Calculated properties

compound; space group; case; method; result; measured
Sr3Rh2Sb4; C2/m; -; r2SCAN+rVV10; "real part of the dielectric function at 633 nm -0.08; Im(ε) at 633 nm 13"; -
Ta3S2; I4/mmm; -; r2SCAN+rVV10; "unscreened free-carrier plasma energy ħω_p 4.69 eV; minimum unscreened ħω_p over polarizations 1.99 eV; lowest bulk plasmon energy 22.78 eV; plasmonic figure of merit −ε′/ε″ at 633 nm 0.30; αs (opaque sample) 41 %; VLT (10 nm film) 31 %"; -
orthorhombic barium indium phosphide (Ba₅In₂P₆); Pbam, No. 55; -; r2SCAN+rVV10 shifted to the HSE06 gap; "real part of the refractive index for E ∥ a at 589 nm 3.78; index of refraction for b-polarized light (589 nm) 3.70; refractive index nc at 589 nm 3.02"; -
monoclinic Pb₂VO₉As₂; P2₁/c, No. 14; -; r2SCAN+U; "hull distance 0.0 meV atom⁻¹; density 6.73 g cm⁻³; formation energy with SOC -1.684 eV/atom"; -
trigonal BSe; P3̄m1, No. 164; -; r2SCAN+rVV10 shifted to the HSE06 gap; "optical absorption edge at 1 μm⁻¹ (direct transitions only) 3.97 eV; calculated absorption onset relative to the band gap 1.23 eV; optical absorption edge at 10 μm⁻¹ (direct transitions only) 4.18 eV; direct-transition absorption coefficient α(589 nm) 0.00 per μm; ideal solar conversion efficiency of a 0.5 micron thick PV cell without phonon-assisted absorption 0.0 %"; -
hexagonal Y-Pt-Al compound YPt₂Al; P6₃/mmc, No. 194; -; LAK; calculated bandgap energy 0.00 eV; -
monoclinic ZnVO₅P; C2/c, No. 15; -; hybrid DFT (HSE06); calculated bandgap energy 2.70 eV; -
CsNa2Bi; Pmmn; -; r2SCAN+rVV10; "electron effective mass along a 0.099 m_e; me* along c 0.11 m_e; effective mass of electrons along the crystallographic b axis 0.15 m_e"; -
rhombohedral Hf-Zr-Co compound Hf₃ZrCo₈; R3m, No. 160; -; DFT (r2SCAN); net magnetization 0.68 μB/atom; -
Cu2NiSn; R3m; at 2.5 GPa; DFT (r2SCAN); V/N 13.3 A^3/atom; Cu2NiSn (Fm-3m) at ambient pressure: volume 13.26 Å³/atom (diffraction)
cubic Y₂O₃(110)/rhombohedral NaInS₂(101̄1); -; -; r2SCAN+rVV10; "work of separation W_sep 0.773 J m-2; shortest nearest-neighbour distance across the interface 2.13 Å; interface dipole (ID) -0.115 eV"; -
Sr3TaO6; P21/c; -; hybrid DFT (HSE06); "mh* in the heaviest direction 3.1 m_e; m*_DOS,h 4.5 m_e; effective density of states in the valence band at room temperature 2.4e+20 cm⁻³"; -